Simulation summary

With hybrid DFT (HSE06), we obtain for tetragonal Ru2PtAl3(1 0 1) surface [P4/mmm, #123] (5.7 Å film) a calculated energy band gap of 0.0 eV.

Calculations on rhombohedral PtPdSi4 [R-3m, #166] with hybrid DFT (HSE06) yield a calculated energy band gap of 0.0 eV.

With mTASK, we obtain for orthorhombic Ta3ReS6Se2 [Imm2, #44] (-3% biaxial strain in the (010) plane) a calculated energy band gap of 0.0 eV.

Calculations on triclinic C26H31NO3 [P1, #1] with hybrid DFT (HSE06) yield a calculated energy band gap of 5.2 eV.

Calculations on orthorhombic K5HCl4 [Immm, #71] with hybrid DFT (HSE06) yield a calculated energy band gap of 4.8 eV.

Calculations on Pb2HgS3 [C2/m] with r2SCAN+SOC yield a calculated energy band gap of 0.6 eV.

Calculations on tetragonal Cu2TeI4 [I4/m, #87] with r2SCAN+rVV10 yield a calculated energy band gap of 1.2 eV.

Calculations on orthorhombic strontium monotelluride [Cmcm, #63] with hybrid DFT (HSE06) yield a calculated energy band gap of 2.1 eV. In experiments on SrTe (Fm-3m), the smallest direct gap is 3.6 eV (optical spectroscopy).

Calculations on C8H8Br4 [P21/c] with hybrid DFT (HSE06) yield a calculated energy band gap of 4.4 eV.

Calculations on cubic MnRh5S8 [F-43m, #216] with hybrid DFT (HSE06) yield a calculated energy band gap of 0.9 eV.

With r2SCAN+D4, we obtain for LiMgPO4 [Pnma] a calculated energy band gap of 6.5 eV.

With hybrid DFT (HSE06), we obtain for Pb4SSe3 [R-3m] a calculated energy band gap of 0.8 eV.

Calculations on orthorhombic boron nitride [Fmm2, #42] with PBE0 yield a calculated energy band gap of 5.4 eV. As measured, BN (hexagonal, P63/mmc) has a band gap of 5.9 eV (direct).

Calculations on Ba2LaTi2O7 [I4/mmm] with r2SCAN+U yield a calculated energy band gap of 0.0 eV.

With r2SCAN+rVV10, we obtain for cubic La4As3 [I-43d, #220] a calculated energy band gap of 0.0 eV. Experiment gives La4As3 (I-43d) a band gap of 0 eV (anti-Th3P4 type, a metal, no gap).

With hybrid DFT (HSE06), we obtain for rhombohedral Ti4Ge(PO4)6 [R3, #146] a calculated energy band gap of 4.3 eV.